Simulation summary

Q: What does DFT-LDA give for SiCl3 in C2/m ([010], [100] shear strain component = +6.75%)?
A: The calculated smallest direct gap is 4.719 eV.

Q: What does PBE0@PBE give for Ag2AuCl3 in Cmcm?
A: The calculated smallest direct gap is 2.246 eV.

Q: What does revTPSS give for rocksalt MgS (P = 10 GPa)?
A: The calculated smallest direct gap is 4.888 eV.

Measurements on SnO2 (P42/mnm) find a band gap of 3.8 eV (rutile, powder, UV-vis-NIR diffuse reflectance).
Task: estimate the HSE result for rutile SnO2 in P42/mnm (started as Pnnm).
Answer: calculated smallest direct gap 2.358 eV and energy relative to the rutile structure 0.000 meV/atom

Experimentally, Al0.5In0.5P (alloy, F-43m) has a smallest direct gap of 2.61 eV (film, 6e+17 carriers per cm³, p-type cladding layer in laser structure, photoreflectance).
Task: estimate the GGA-PBEsol result for AlInP2 in F-43m.
Answer: calculated smallest direct gap 1.179 eV

Task: estimate the GGA-PBE result for the (11-20) GeSiCSn surface in R3m (3.7 Å thick film).
Answer: calculated smallest direct gap 0.967 eV

Q: What does r²SCAN give for SiGe in R-3m?
A: The calculated smallest direct gap is 0.804 eV.

Q: What does PBE0@PBE give for ZnMgSe2 in R-3m?
A: The calculated smallest direct gap is 2.236 eV.

Experimentally, unstrained KTaO3 (Pm-3m) has a smallest direct gap of 4.35 eV (single crystal, spectroscopic ellipsometry).
Q: What does HSE06@PBE give for KTaO3 in Pm-3m (+1.5% biaxial strain in the (001) plane, other dimensions held)?
A: The calculated smallest direct gap is 4.482 eV.

Measurements on unstrained LiCl (rock-salt, Fm-3m) find a band gap of 9.5 eV (approximate).
Task: estimate the GGA-PBE result for rock-salt LiCl in Fm-3m (-1.5% biaxial strain in the (110) plane).
Answer: calculated smallest direct gap 6.493 eV

Task: estimate the HSE06@PBE result for K3Cl2I in P-6m2.
Answer: calculated smallest direct gap 4.285 eV

As measured, CdAl2S4 (I-4) has a band gap of 3.94 eV (single crystal, 85 K, transmittance and reflectance).
Task: estimate the HSE06@PBE result for defect chalcopyrite CdAl2S4 in I-4.
Answer: calculated smallest direct gap 4.019 eV